r²SCAN run on LaAg6In6 (No. 125) finished: volume = 23 Å³/atom
PET-OMat-S (machine-learned potential) run on Pt2GeSn (No. 38) finished: volume = 19 Å³/atom
r2SCAN+rVV10 run on calcite-type GaBO3 finished: volume = 9 Å³/atom [observed: volume 8.53 Å³/atom (100 K, diffraction)]
PET-OMAD-S (machine-learned potential) run on Sc4Li2Al3Ga (No. 38) finished: volume = 20 Å³/atom
GGA-PBEsol run on Co2Ni2AgAl5 (No. 10), under 6 GPa finished: volume = 12 Å³/atom
vdW-DF3-opt1 run on pyrite-type SiO2, under 6 GPa finished: volume = 7 Å³/atom [observed: SiO2 (P3221) at ambient pressure: volume 12.56 Å³/atom (298 K, diffraction)]
r2SCAN+U run on KLi2UCl6 (C2/c) finished: volume = 31 Å³/atom
HSE06 run on krieselite (Al2GeO4F2) finished: volume = 10 Å³/atom [observed: volume 10.11 Å³/atom (302 K, diffraction)]